Compound, Symmetry, System, Functional, Remark, Theoretical band gap [eV], measured
triclinic C15H6BrF4N, P-1, -, HSE06 hybrid DFT, -, 2.9, -
NaCePu2Se4, P2/m, -, HSE06 hybrid DFT, -, 0.0, -
rhombohedral Al4As2InP3, R3m, at 1.5 GPa, HSE06 hybrid DFT, -, 1.8, -
orthorhombic GeRhTe, Pbca, -, HSE06 hybrid DFT, -, 0.7, -
TmNi4Au, F-43m, -, r2SCAN meta-GGA, 4f levels left out, 0.0, -
α-O6SrTa2, -, -, DD-r2SCANH with spin-orbit coupling, -, 5.7, "band gap = 4.4 eV (powder, diffuse-reflection absorption spectroscopy)"
Cu10In7, C2/m, -, r2SCAN meta-GGA, -, 0.0, -
BaAu2As4, Fddd, -, HSE06 hybrid DFT, -, 0.6, -
tetragonal CdSe4Th5, I4/m, -, HSE06 hybrid DFT, -, 0.0, -
BaMn2O(PO4)2, C2, -, r2SCAN+U, -, 1.8, -
CoBr2, P-3m1, -, HSE06 hybrid DFT, -, 3.5, "CoBr2 (P-3m1): band gap = 3.0 eV (film, 1 layer, scanning tunnelling spectroscopy)"
hexagonal Ga2InSb3, P6_3mc, -, r2SCAN0, -, 1.1, -